When orthorhombic RbMn4SbTe3 (space group Cmcm) is calculated with r²SCAN+rVV10, the mass per unit volume is 4.58 g/cc and the atomization energy per atom is 3.38 eV per atom.

When trigonal LiTlPdF6 (space group P-31c) is calculated with DFT-r2SCAN, the volume per atom is 12.8 A^3/atom.

We ran r²SCAN+rVV10 on RbCoOBr2 (space group Pbcm) and found that its total magnetic moment per atom is 0.00 Bohr magnetons per atom.

We ran DFT-PBEsol on tetragonal ordered NaAgBr1.5Cl0.5 (space group P4/mmm) and found that its high-frequency dielectric constant is 4.50, its frequency of the lowest-lying optic mode at the zone centre is 19 cm-1, its frequency of the highest optical mode at the Γ point (LO–TO splitting included) is 216 cm-1 and its frequency of Ag vibrating in phase with its periodic images is 53 cm-1.

We ran PET-MAD-S 1.6+D3(BJ) (machine-learned potential) on a sheet of hexagonal MoSSe (space group P63mc) (3-layer) and found that its cleavage energy Ecl is 0.48 J m⁻².

We ran DFT-HSE06 on trigonal Ca2SnBr6 (space group P-3m1) and found that its calculated Eg is 2.89 eV.

We ran DFT-r2SCAN on trigonal W2B7 (space group P321) and found that its volume per atom is 8.7 A^3/atom.

When orthorhombic GeSiCSn (space group Pmm2) (at p = 8 GPa) is calculated with DFT-PBE, the calculated Eg is 0.00 eV.

When LaTaO4 (space group Cmc21) is calculated with DFT-r2SCAN, the volume per atom is 13.7 A^3/atom. In the lab, it shows a volume of 13.63 Å³/atom (diffraction).

When monoclinic Pb2(BO3)F (space group Cm) is calculated with DFT-HSE06, the total magnetic moment per atom is 0.00 Bohr magnetons per atom.

When cubic Ru4Al3Si (space group Im-3m) is calculated with optB88-vdW, the D(E) averaged from about 0.4 eV below to about 0.4 eV above EF is 0.566 states/eV per atom.

We ran DFT-PBEsol on fluorite-type SrCl2 and found that its CBM effective mass is 0.38 m₀.